Calculated properties

With PBE, we obtain for antifluorite Li₂Te (space group Fm-3m) a cell volume per atom of 23.1 Å^3/atom. When it is measured, the volume is 22.93 Å³/atom (diffraction). With r2SCAN, we obtain for Li₂CO₃ (space group Cc) a cell volume per atom of 10.9 Å^3/atom. Experiment gives Li2CO3 (C2/c) a volume of 9.74 Å³/atom (diffraction). Calculations on rock-salt BaTe (space group Fm-3m) (+0.75% uniaxial strain along [001]) with PBE+D3(BJ) yield a cell volume per atom of 42.7 Å^3/atom. Experimentally, unstrained BaTe (Fm-3m) has a volume of 42.62 Å³/atom (diffraction). Calculations on UBaRa₂O₆ (space group P-1) with r2SCAN yield a heat of formation of -3.19 eV/atom. With PBEsol, we obtain for WC-type MoP (ε_[11-20] = -1%, uniaxial) a lattice parameter a of 3.207 Å, a unit cell dimension c of 3.178 Å, a calculated density of 7.496 g/cc, a mean NN distance of 2.433 Å, a d_min(Mo–first shell) of 2.433 Å and a longest center-to-vertex distance in the Mo coordination polyhedron of 2.439 Å. In experiments on unstrained MoP (P-6m2), the density is 7.271 g/cm³ (X-ray). In experiments on unstrained MoP (hP2, P-6m2), a = 3.23 Å. Calculations on AlB2-type NbB₂ (space group P6/mmm) ((11-20)-plane biaxial strain: +1%) with r2SCAN yield a lowest q = 0 optical phonon frequency ν_opt (minus sign if imaginary) of 401.2 1/cm, a λ of 0.851 and an electron mean free path λ (300 K) of 6.065 nm. Measurements on unstrained NbB2 (P6/mmm) find an electron–phonon coupling constant of 0.36 (polycrystal, by McMillan's formula, McMillan formula from calorimetric Tc and Debye temperature). Calculations on LaLiS₂ (space group P2/m) (spin polarization neglected) with r2SCAN+rVV10 yield a heat of formation of -2.06 eV/atom. With PBE, we obtain for PtNiCo₂N (space group P4/mmm) a calculated energy gap of 0.00 eV. Calculations on SbTeI (space group P3m1) with r2SCAN+rVV10 yield a cell volume per atom of 36.4 Å^3/atom. Experiment gives SbTeI (C2/m) a volume of 34.63 Å³/atom (diffraction). With r2SCAN, we obtain for AlAs alloyed with 20% GaAs, co-doped with 10^19 cm⁻³ Cd and 10^18.7 cm⁻³ Te and grown at 900 °C with an anion share of 0.85 (remark: in holes, at the solubility limit) a log10 doping limit (cm⁻³) of 18.48. Calculations on ordered Ba₀.₅Ca₀.₅TcO₃ (space group Pmn2₁) with r2SCAN yield a net magnetization of 0.00 μB/atom. Calculations on Ba4N2IF (space group R-3m) (temperature: 300) with PET-OMAD, anharmonic (SCPH) (on a structure that the potential relaxed and DFT didn't) yield a lowest static mode wavenumber in the superlattice at 300 K from SCPH using a machine-learned force field of 16 1/cm, a static frequency of the softest cell-doubling mode at 300 K (SCPH, machine-learned potential) of 16 1/cm, an anharmonicity measure σ^A at 300 K (SCPH, MLIP) of 0.40, a MLIP-based SCPH lattice vibrational free energy at 300 K of -51.1 meV per atom and a dynamical stabilization temperature (SCPH, machine-learned potential) of 0.0 K. Calculations on OsLiO₃ (space group R-3c) ((0001)-plane biaxial strain: -0.75%) with LAK yield a cell volume per atom of 10.0 Å^3/atom. With r2SCAN, we obtain for PdNaRb₂F₅ (space group I4mm) a calculated density of 4.12 g/cc, an energy relative to the most stable decomposition products of 86 meV per atom and a cohesive energy (E_coh) of 3.65 eV/atom. With PBEsol+U+V (U and V by linear response), we obtain for FeP₂O₄F₄ (space group C2) a largest atomic magnetic moment from PBEsol+U+V of 3.41 μ_B. With r2SCAN, we obtain for InK₃SbAs (space group Pmc2₁) a calculated density of 3.66 g/cc, an energy relative to the most stable decomposition products of 32 meV per atom and a cohesive energy (E_coh) of 2.30 eV/atom. Calculations on Cd₃Pt₂La (space group P6/mmm) with r2SCAN yield a calculated density of 11.18 g/cc, an energy relative to the most stable decomposition products of 87 meV per atom, a cohesive energy (E_coh) of 3.68 eV/atom and a DOS at EF of 0.49 per eV per atom. With r2SCAN+rVV10, we obtain for In2SnTe4 (space group I-4) a cell volume per atom of 35.3 Å^3/atom. Calculations on SnS (space group C2/m) with HSE06+D3 yield a calculated energy gap of 0.58 eV. When SnS (orthorhombic, Pnma) is measured, the band gap is 1.07 eV (ceramic). Calculations on HfSeS (space group P-3m1) (temperature: 300) with Boltzmann equation in PET-MAD (on a structure that the potential relaxed and DFT didn't) yield an isotropic average of the lattice thermal conductivity κl at 300 K from MLP-based BTE calculations of 8.30 W/(m K), a MLIP-BTE lattice thermal conductivity κL in the best-conducting direction at 300 K of 12.10 W/(m K), a lattice thermal conductivity along the least conductive direction at 300 K (BTE, machine-learned potential) of 0.70 W/(m K), a κL anisotropy (max/min) at 300 K from the phonon BTE with an ML potential of 17.20, a κL,avg (300 K, isotopically pure, BTE, MLIP) of 8.40 W/(m K) and a phonon ⟨Γ/ω⟩ at 300 K (MLIP, BTE) of 2.8 %. With PBEsol, we obtain for YScAlN3 (space group P3m1) a heat of formation of -1.63 eV/atom. Calculations on Sc₃Dy₂S₆ (space group C2/c) with r2SCAN yield a rigidity modulus of 55 GPa and a Young's modulus of elasticity of 135 GPa. With phonons alone in r2SCAN, at 300 K, we obtain for Cu₆BaP₂ (space group P4/mmm) an electron MFP at 300 K from r²SCAN of 10.1 nm. With PBE, we obtain for InNi₅EuAs₂ (space group P4/mmm) a net magnetization of 0.00 μB/atom.